SrLaSn2As3 in R3m | r²SCAN+rVV10 | volume: 28.2 Å³/atom
cubic LiMg$_2$Pt in Fm$\bar{3}$m | r2SCAN meta-GGA | volume: 16.2 Å³/atom
Sr2Lu2S5 in Amm2 | r²SCAN+rVV10 | volume: 24.6 Å³/atom
orthorhombic perovskite neodymium scandium oxide | r2SCAN meta-GGA | volume: 13.0 Å³/atom [observed: volume = 12.91 Å³/atom (diffraction)]